Calculated properties

We ran HSE06 on the point defect Cl_O in strontium tin oxide (Cmcm) (site 8f at 0 0.37 0.55) (remark: further charges may be stable) and found that its transition level above valence band (+1/0) is 4.09 eV and its transition level below conduction band (+1/0) is 0.03 eV.

When Sc8C2N3 (C2/m) is calculated with r2SCAN, the elastic constant (C44) is 71.8 GPa, the elastic constant (C55) is 74.1 GPa, the elastic constant (C66) is 103 GPa, the elastic constant (C15) is 10.1 GPa, the elastic constant (C25) is -9.7 GPa and the elastic constant (C35) is -2.2 GPa.

We ran r²SCAN+U on a (110)-oriented SnVSbO6 surface (P42nm) (top layer 3 O, then Sn2V2Sb2O6, from the bulk band edges) and found that its surface ionization energy is 6.24 eV.

We ran HSE06 on the As_Si–As_Si pair in α-quartz silicon(IV) oxide (remark: the host may rearrange around As_Si–As_Si(0)) and found that its binding energy (positive if they attract) (Fermi level at mid-gap) is 1.00 eV and its binding energy (positive if they attract) (between neutral defects) is 2.11 eV.

We ran r2SCAN on Rh2SiAs (Pmn21) and found that its mean Bader basin volume (Rh) is 16.1 Å³, its mean Bader basin volume (Si) is 11.4 Å³ and its mean Bader basin volume (As) is 15.2 Å³.

When BaCaTi2O6 (Amm2) is calculated with r2SCAN, the mean Bader basin volume (Ba) is 20.6 Å³, the mean Bader basin volume (Ca) is 12.3 Å³, the mean Bader basin volume (Ti) is 7.2 Å³ and the mean Bader basin volume (O) is 13.3 Å³.

We ran r²SCAN+rVV10 on C6H8N2O4 (P21/c) and found that its mean Bader charge (C) is 0.09 e, its mean Bader charge (H) is 0.09 e, its mean Bader charge (O) is -0.50 e and its mean Bader charge (N) is 0.37 e.

When HfTe (I41md) is calculated with r2SCAN, the density is 10.82 g/cm³, the energy above competing phases is 66 meV/atom, the cohesive energy is 5.06 eV/atom and the states at Fermi level is 0.05 per eV per atom.

When BaZnTe2O7 (Ama2) is calculated with r2SCAN, the electron mass (along a) is 0.48 m_e, the electron mass (along b) is 2.7 m_e and the electron mass (along c) is 4.6 m_e.

We ran r²SCAN+rVV10 with HSE06 band edges on Al on Sn's site in Sn2TeSe6 (C2/m) (in the growth that favours it most) and found that its formation energy with Fermi level in mid gap is 0.21 eV.

We ran r²SCAN+SOC on Zr3Mn2Fe (P4/mmm) and found that its magnetic anisotropy constant is 0.75 MJ/m³, its magnetic anisotropy energy is 0.17 meV per magnetic atom, its magnetic anisotropy field is 2.9 T, its magnetic hardness parameter is 1.49, its bound on the energy product is 86 kJ/m³ and its spin magnetisation is 0.66 T.

When CaPd2Al2 (I4/mmm) is calculated with r2SCAN, the states at the Fermi level is 0.42 per eV per atom.

We ran PBEsol on the (0001) surface of EuCd2Sb2 (P-3m1) (14.9 Å film) and found that its surface energy is 0.43 J/m2.

We ran r2SCAN on Ca3Au2Zn4 (C2/m) and found that its colour CIELAB (L*) is 84, its colour CIELAB (a*) is 3, its colour CIELAB (b*) is 2 and its colour CIELAB (C*) is 4.

In experiments on K2TiF6 (P-3m1), the refractive index is 1.475 (at 589 nm, in the basal plane, optical microscopy) and the refractive index is 1.456 (powder, at 589 nm, along c, grain immersion in white light). When K2TiF6 (P-3m1) is calculated with r²SCAN shifted to the HSE06 gap, the refractive index at 589 nm (across c) is 1.54 and the refractive index at 589 nm (along c) is 1.52.

When SnBr2I2 (C2/c) (at 1 GPa) is calculated with HSE06+D3(BJ), the calculated band gap is 2.94 eV.